First-principles data

1. Cr<sub>5</sub>MgTe<sub>8</sub> in F-43m, cubic: HSE06 largest spin moment on one atom 3.927 μB
2. Ca<sub>2</sub>LuO<sub>6</sub>Ru in C2/m, monoclinic: v2-sregTM largest spin moment on one atom 2.004 μB
3. Cr<sub>5</sub>NiS<sub>8</sub> in P2/m, monoclinic: HSE06 (remark: doubtful) largest spin moment on one atom 3.451 μB
4. B<sub>2</sub>NiPr in Amm2, orthorhombic, at the lattice parameters of PrNiC<sub>2</sub>: r2SCAN largest spin moment on one atom 1.808 μB
5. CoMn<sub>2</sub>Si in F-43m, cubic: M06-SX (remark: doubtful: the cells may be in different spin or electronic states, so their differences needn't come from the stated change) largest spin moment on one atom 4.017 μB
6. BaMoO<sub>8</sub>V<sub>2</sub> in P-3m1, trigonal: TASK largest spin moment on one atom 1.505 μB
7. CuMnO<sub>2</sub> in P-1, triclinic: HSE06 largest spin moment on one atom 3.768 μB; vs expt.: ordered moment 3.05 μB (triclinic, magnetically ordered, powder, for Mn, earlier neutron diffraction)
8. CoLu in R-3m, rhombohedral: HSE06 largest spin moment on one atom 1.967 μB
9. CuO<sub>6</sub>Sn<sub>2</sub>Zn in R3, rhombohedral: TASK largest spin moment on one atom 0.684 μB
10. PuZn<sub>2</sub> in P6/mmm, hexagonal: PBEsol (remark: doubtful) largest spin moment on one atom 4.823 μB
11. delafossite CoO<sub>2</sub>Pt, point defect Nb<sub>Co</sub>, 1 of 7 replaced: BEEF-vdW largest spin moment on one atom 0.235 μB
12. VBr2I in Ama2, spins up-down-up-down: rev-vdW-DF2 largest spin moment on one atom 1.701 μB, energy relative to the parallel start 98.87 meV per V atom, density of states within about 0.4 eV of the Fermi level 0.910 states/eV per atom
13. C<sub>14</sub>H<sub>10</sub>Br<sub>4</sub>FeS<sub>9</sub> in P-1, triclinic: BEEF-vdW largest spin moment on one atom 3.681 μB
14. CuF<sub>6</sub>Sn in P-1, triclinic, -4.5% [010] uniaxial strain, lateral dimensions fixed: MN15 largest spin moment on one atom 0.857 μB
15. Ba<sub>2</sub>RuSe<sub>6</sub>Sr in I4/m, tetragonal: HSE06 largest spin moment on one atom 0.002 μB
16. Ag<sub>2</sub>CuFeO<sub>8</sub>P<sub>2</sub> in P-4, tetragonal: r2SCAN largest spin moment on one atom 3.627 μB
17. CaCoMoO<sub>6</sub>Sr in P4/n, tetragonal: HSE06 largest spin moment on one atom 2.699 μB
18. CrPt<sub>3</sub> in P6<sub>3</sub>/mmc, hexagonal, FM configuration: LDA largest spin moment on one atom 2.164 μB; vs expt.: CrPt3 (Pm-3m): ordered moment 2.88 μB (for Cr, polarized neutron diffraction)
19. Br<sub>6</sub>CoPt in C2/m, monoclinic, ↑↓↑↓ spin stacking of (110) planes: TASK largest spin moment on one atom 2.636 μB
20. iron dioxide (FeO<sub>2</sub>) in P4<sub>2</sub>nm, tetragonal: WC largest spin moment on one atom 1.413 μB
21. FeGa<sub>2</sub>Te<sub>4</sub> in P-42m, tetragonal, uniaxially strained by -1.2% along [001]: r2SCAN (remark: not the ground state) largest spin moment on one atom 3.402 μB
22. Cl<sub>6</sub>HgMnRb<sub>2</sub>(100) surface in Fm-3m, cubic, d<sub>slab</sub> = 7.2 Å: HISS (remark: not the ground state; doubtful: the run may have ended in a false, metastable or unconverged electronic or spin state) largest spin moment on one atom 3.498 μB
23. CrLiSe<sub>2</sub> in P-3m1, trigonal: r2SCAN0 largest spin moment on one atom 3.212 μB